Simulation summary

[PBEsol] rock-salt rubidium chloride (Fm-3m, No. 225): modulus of rigidity (Hill average) = 8.39 GPa, Young's modulus E in the Hill approximation = 21.52 GPa, c11 = 38.83 GPa, c12 = 5.40 GPa, c44 = 5.08 GPa; vs experimental value: shear modulus 7.5 GPa (cubic, 293 K, polycrystalline average calculated from single-crystal elastic data), Young's modulus 19 GPa (polycrystal, 298 K), C11 36.34 GPa (NaCl structure, single crystal, 298 K, adiabatic, ultrasonic), C12 6.2 GPa (rock salt, single crystal), C44 4.75 GPa (single crystal, 222 K)
[PBEsol] cubic dimagnesium stannide (remark: doubtful: differences from other cells or methods may come from unequal k-meshes, smearings or other settings): modulus of rigidity (Hill average) = 29.04 GPa, Young's modulus E in the Hill approximation = 71.49 GPa, c11 = 80.77 GPa, c12 = 26.04 GPa, c44 = 30.21 GPa, Poisson's ratio (Voigt–Reuss–Hill average) = 0.231; vs experimental value: shear modulus 34.2 GPa (Voigt average from measured stiffnesses), C11 82.4 GPa, C12 20.8 GPa, C44 36.6 GPa
[PBEsol] molybdenum diboride (P6/mmm, No. 191), using the VB2 cell parameters (remark: doubtful): modulus of rigidity (Hill average) = 250.4 GPa, Young's modulus E in the Hill approximation = 645.0 GPa, Poisson's ratio (Voigt–Reuss–Hill average) = 0.288, longitudinal sound velocity v_l (polycrystalline) = 9.953 km s⁻¹, speed of sound (shear waves, polycrystal) = 5.429 km s⁻¹, elastic-constant Debye temperature T_D = 914.5 K; vs experimental value: unstrained MoB2 (phase not stated): Young's modulus 569 GPa, Debye temperature 534 K (calorimetric, low-temperature heat capacity)
[PET-OMat-S (machine-learned potential)] MoPdSi2 (P4/mmm): modulus of rigidity (Hill average) = 32.89 GPa, Young's modulus E in the Hill approximation = 92.70 GPa, c11 = 224.5 GPa, c12 = 185.8 GPa, c13 = 98.66 GPa, c33 = 314.3 GPa
[PBEsol] TiSiC2 (P-4m2, No. 115), biaxial ε_∥ = +2%, (110) plane: modulus of rigidity (Hill average) = 51.97 GPa, Young's modulus E in the Hill approximation = 142.2 GPa, strain energy E_s = 4.497 meV/atom, mean in-plane stress σ_∥ (positive = tensile) = 3.029 GPa, Poisson's ratio (Voigt–Reuss–Hill average) = 0.368
[PET-OMAD-S (machine-learned potential)] lead difluoride (Fm-3m, No. 225): modulus of rigidity (Hill average) = 19.08 GPa, Young's modulus E in the Hill approximation = 52.33 GPa, c11 = 95.65 GPa, c12 = 53.62 GPa, c44 = 17.89 GPa, Poisson's ratio (Voigt–Reuss–Hill average) = 0.371; vs experimental value: shear modulus 22.97 GPa (fluorite, 300 K, Hill average of single-crystal elastic constants, ultrasonic pulse), Young's modulus 60.6 GPa (β), C11 88.8 GPa (cubic, single crystal, 300 K), C12 47.1 GPa (at room temperature), C44 24.54 GPa (cubic, single crystal, 300 K), Poisson's ratio 0.333 (fluorite, 300 K, Hill average of single-crystal elastic constants, ultrasonic pulse)
[PBEsol] ZB indium monophosphide: modulus of rigidity (Hill average) = 32.28 GPa, Young's modulus E in the Hill approximation = 83.42 GPa, c11 = 94.72 GPa, c12 = 53.02 GPa, c44 = 43.27 GPa; vs experimental value: shear modulus 33 GPa, Young's modulus 92 GPa (zincblende, single crystal, 300 K, any direction within (111) plane, derived from measured elastic constants, ultrasound velocity), C11 102.2 GPa (zinc-blende, single crystal, 298 K, average of three measurements, ultrasound velocity), C12 57.6 GPa (single crystal, 298 K), C44 45.6 GPa (298 K)
[PET-OMAD-S (machine-learned potential)] NbVFe2Sb2 (P-4m2): modulus of rigidity (Hill average) = 53.56 GPa, Young's modulus E in the Hill approximation = 146.1 GPa, maximum zone-centre vibrational frequency of the computational cell = 326.5 cm⁻¹, mixing enthalpy with respect to F-43m NbFeSb and F-43m VFeSb = 10.36 meV/atom, Poisson's ratio (Voigt–Reuss–Hill average) = 0.364, longitudinal sound velocity v_l (polycrystalline) = 5.454 km s⁻¹
[PET-OMAD-S (machine-learned potential)] HgTe (F-43m): modulus of rigidity (Hill average) = 8.73 GPa, Young's modulus E in the Hill approximation = 24.31 GPa, c11 = 42.52 GPa, c12 = 34.89 GPa, c44 = 15.05 GPa, maximum zone-centre vibrational frequency of the computational cell = 130.6 cm⁻¹; vs experimental value: shear modulus 14.7 GPa, Young's modulus 39.4 GPa (290 K, Hill average from single-crystal stiffnesses), C11 53.86 GPa (single crystal, 290 K, ultrasonic), C12 36.76 GPa (single crystal, 290 K, ultrasonic), C44 20.4 GPa (single crystal, 290 K)
[PBE] LiSrN (P42/mmc, No. 131): modulus of rigidity (Hill average) = 28.21 GPa, Young's modulus E in the Hill approximation = 72.13 GPa, c11 = 109.6 GPa, c12 = 22.29 GPa, c13 = 29.37 GPa, c33 = 107.2 GPa
[PBEsol] beta-tin monotelluride: modulus of rigidity (Hill average) = 32.10 GPa, Young's modulus E in the Hill approximation = 78.93 GPa, c11 = 142.2 GPa, c12 = 1.80 GPa, c44 = 17.83 GPa, maximum zone-centre vibrational frequency of the computational cell = 86.70 cm⁻¹; vs experimental value: shear modulus 20.8 GPa (isotropic average of measured elastic constants), Young's modulus 51.2 GPa (ultrasonic pulse echo), C11 109.3 GPa (cubic, 293 K), C12 2.1 GPa (cubic, 293 K), C44 9.7 GPa (rock salt, 293 K)
[PBEsol] alpha-strontium: modulus of rigidity (Hill average) = 6.55 GPa, Young's modulus E in the Hill approximation = 16.74 GPa, c11 = 15.85 GPa, c12 = 10.91 GPa, c44 = 12.29 GPa, Poisson's ratio (Voigt–Reuss–Hill average) = 0.278; vs experimental value: shear modulus 6.03 GPa (α (A1), 298 K), Young's modulus 15.7 GPa (fcc, 300 K, annealed), C11 14.7 GPa (single crystal, 298 K), C12 12.04 GPa (from measured phonon spectra), C44 9.9 GPa (from measured phonon spectra), Poisson's ratio 0.28 (fcc, polycrystal, derived from measured elastic moduli)